PET-OMAD-S (machine-learned potential) gives α-MgH$_{2}$ a lowest Γ-point phonon frequency excluding acoustic modes (imaginary reported as negative) of 176.8 1/cm, an average linear CTE at room temperature of 7.065 10⁻⁶/K, a basal-plane linear expansion coefficient α$_{⊥}$ at room temperature of 5.196 10⁻⁶/K, an α$_{c}$ at room temperature of 10.80 10⁻⁶/K, an average Grüneisen parameter at room temperature of 0.559 and a Cp (300 K) of 36.00 J/(mol K). In the lab, it shows a heat capacity of 8.443 cal/(mol K) (298 K).

DFT-PBEsol predicts that cubic Au$_{3}$TaSe$_{4}$ (P-43m) has a lowest Γ-point phonon frequency excluding acoustic modes (imaginary reported as negative) of 32.21 1/cm, a Cp (300 K) of 192.72 J/(mol K), a 298.15 K entropy of 348.96 J/(mol K) and a birefringence (n$_{e}$ − n$_{o}$) of 0.000.

DFT-PBEsol gives orthorhombic ordered Ta$_{0.5}$Nb$_{0.5}$C (Pmmn) a lowest Γ-point phonon frequency excluding acoustic modes (imaginary reported as negative) of 116.8 1/cm, an average linear CTE at room temperature of 5.311 10⁻⁶/K, an average Grüneisen parameter at room temperature of 1.903, a Cp (300 K) of 37.22 J/(mol K) and a 298.15 K entropy of 37.74 J/(mol K).

DFT-PBEsol predicts that Mo2IrNi (P4/mmm) has a lowest Γ-point phonon frequency excluding acoustic modes (imaginary reported as negative) of 148.3 1/cm, an average linear CTE at room temperature of 7.023 10⁻⁶/K, an average Grüneisen parameter at room temperature of 2.184, a Cp (300 K) of 96.96 J/(mol K) and a 298.15 K entropy of 124.96 J/(mol K).

DFT-PBEsol predicts that monoclinic AuAlS$_{2}$ (C2) has a lowest Γ-point phonon frequency excluding acoustic modes (imaginary reported as negative) of 49.16 1/cm, an average linear CTE at room temperature of 9.822 10⁻⁶/K, an average Grüneisen parameter at room temperature of 0.526, a Cp (300 K) of 88.16 J/(mol K) and a 298.15 K entropy of 125.76 J/(mol K).

PET-OMAD-S (machine-learned potential) predicts that cubic W$_{3}$Ir (Pm-3n) has a lowest Γ-point phonon frequency excluding acoustic modes (imaginary reported as negative) of 81.18 1/cm, an average linear CTE at room temperature of 6.838 10⁻⁶/K, an average Grüneisen parameter at room temperature of 2.514, a Cp (300 K) of 97.56 J/(mol K) and a 298.15 K entropy of 154.28 J/(mol K).

DFT-PBEsol gives CuPt-ordered Ga$_{0.5}$Al$_{0.5}$As (R3m) a lowest Γ-point phonon frequency excluding acoustic modes (imaginary reported as negative) of 52.54 1/cm, an average linear CTE at room temperature of 5.583 10⁻⁶/K, a basal-plane linear expansion coefficient α$_{⊥}$ at room temperature of 5.833 10⁻⁶/K, an α$_{c}$ at room temperature of 5.083 10⁻⁶/K, an average Grüneisen parameter at room temperature of 0.671 and a Cp (300 K) of 45.76 J/(mol K).

DFT-PBEsol predicts that hexagonal K$_{3}$As (P6$_{3}$/mmc) has a lowest Γ-point phonon frequency excluding acoustic modes (imaginary reported as negative) of 47.40 1/cm, an average linear CTE at room temperature of 35.08 10⁻⁶/K, a basal-plane linear expansion coefficient α$_{⊥}$ at room temperature of 36.68 10⁻⁶/K, an α$_{c}$ at room temperature of 31.89 10⁻⁶/K, an average Grüneisen parameter at room temperature of 1.343 and a Cp (300 K) of 102.12 J/(mol K).

DFT (r2SCAN) predicts that hexagonal MnCo (P-6m2) has a lowest Γ-point phonon frequency excluding acoustic modes (imaginary reported as negative) of 213.5 1/cm, an average linear CTE at room temperature of 8.101 10⁻⁶/K, a basal-plane linear expansion coefficient α$_{⊥}$ at room temperature of 6.359 10⁻⁶/K, an α$_{c}$ at room temperature of 11.58 10⁻⁶/K, an average Grüneisen parameter at room temperature of 1.928 and a Cp (300 K) of 47.06 J/(mol K).

DFT (r2SCAN) gives Hf3SnO8 (P-43m) a lowest Γ-point phonon frequency excluding acoustic modes (imaginary reported as negative) of 113.3 1/cm, an average linear CTE at room temperature of 7.131 10⁻⁶/K, an average Grüneisen parameter at room temperature of 1.841, a Cp (300 K) of 227.6 J/(mol K) and a 298.15 K entropy of 230.9 J/(mol K). Experimentally, Hf3SnO8 (alloy, Pbcn) has a linear thermal expansion coefficient of 4 10⁻⁶/K (303 to 1073 K, approximate mean over 30 to 800 degC).

DFT (r2SCAN) predicts that chalcopyrite MgSiP$_{2}$ (I-42d) has a lowest Γ-point phonon frequency excluding acoustic modes (imaginary reported as negative) of 133.2 1/cm, an average linear CTE at room temperature of 3.170 10⁻⁶/K, an average Grüneisen parameter at room temperature of 0.455, a Cp (300 K) of 82.80 J/(mol K) and a 298.15 K entropy of 86.80 J/(mol K).

PET-OMAD-S (machine-learned potential) predicts that tetragonal BiAsO$_{4}$ (I4$_{1}$/a) has a lowest Γ-point phonon frequency excluding acoustic modes (imaginary reported as negative) of 80.16 1/cm, an average linear CTE at room temperature of 9.682 10⁻⁶/K, an average Grüneisen parameter at room temperature of 1.505, a Cp (300 K) of 117.48 J/(mol K) and a 298.15 K entropy of 134.58 J/(mol K). Measurements on BiAsO4 (phase not stated) find a heat capacity of 121.12 J/(mol K) (298.15 K) and a standard entropy of 168.07 J/(mol K) (298.15 K).

PET-OMAD-S (machine-learned potential) predicts that Cu2HgI4 (P-42m) has a lowest Γ-point phonon frequency excluding acoustic modes (imaginary reported as negative) of 33.26 1/cm, an average linear CTE at room temperature of 2.845 10⁻⁶/K, an average Grüneisen parameter at room temperature of 0.147, a Cp (300 K) of 171.29 J/(mol K) and a 298.15 K entropy of 357.42 J/(mol K).

PET-OMAD-S (machine-learned potential) gives ullmannite-type IrSbSe (P2$_{1}$3) a lowest Γ-point phonon frequency excluding acoustic modes (imaginary reported as negative) of 94.51 1/cm, an average linear CTE at room temperature of 6.675 10⁻⁶/K, an average Grüneisen parameter at room temperature of 1.370, a Cp (300 K) of 71.13 J/(mol K) and a 298.15 K entropy of 97.50 J/(mol K).

PET-OMAD-S (machine-learned potential) gives tetragonal ZrNi$_{2}$Si$_{2}$ (I4/mmm) a lowest Γ-point phonon frequency excluding acoustic modes (imaginary reported as negative) of 164.6 1/cm, an average linear CTE at room temperature of 9.365 10⁻⁶/K, an average Grüneisen parameter at room temperature of 1.722, a Cp (300 K) of 110.55 J/(mol K) and a 298.15 K entropy of 127.15 J/(mol K).

DFT-PBEsol predicts that tetragonal ordered Ga$_{0.25}$Al$_{0.75}$As (I-42m) has a lowest Γ-point phonon frequency excluding acoustic modes (imaginary reported as negative) of 86.41 1/cm, an average linear CTE at room temperature of 3.953 10⁻⁶/K, an average Grüneisen parameter at room temperature of 0.522, a Cp (300 K) of 44.82 J/(mol K) and a 298.15 K entropy of 58.50 J/(mol K).